LDA run on calcite-type ScBO3 finished: computed E_g = 4.0 eV
HSE06 run on trigonal Cd2F (cadmium fluoride) (P-3m1, #164) finished: computed E_g = 0.0 eV
PBEsol run on tetragonal ordered K0.25Na0.75MgSb (I4mm, #107) finished: computed E_g = 1.1 eV
r2SCANh run on tetragonal CsLiZnCl4 (cesium lithium zinc chloride) (I-4, #82) finished: computed E_g = 6.4 eV
r2SCAN+rVV10 run on hexagonal KSe (potassium selenide) (P-62m, #189) finished: computed E_g = 1.0 eV
an optimally tuned hybrid run on tetragonal LiBO2 finished: computed E_g = 11.1 eV; vs experiment: LiBO2 (P21/c): optical gap = 7.56 eV (vacuum-UV transmission cutoff)
PBEsol run on tetragonal Mg2PdPt intermetallic (I4/mmm, #139) finished: computed E_g = 0.0 eV
PBE run on Cs3Cr2Br9 (R3m) finished: computed E_g = 1.6 eV
LDA run on wurtzite ZnTe (P63mc, #186), +2.4% uniaxial strain along [0001] finished: computed E_g = 1.2 eV; vs experiment: ZnTe (P63mc): band gap = 2.3 eV (nanostructure, micro-photoluminescence of single nanowires at room temperature)
r2SCAN+rVV10 run on Ge2As2Se5 (P-3m1) finished: computed E_g = 0.6 eV
HSE06 run on tetragonal Be9H4O7 (I-4m2, #119) finished: computed E_g = 7.0 eV
HSE06 run on Ba2TiReO6 (Fm-3m) finished: computed E_g = 0.9 eV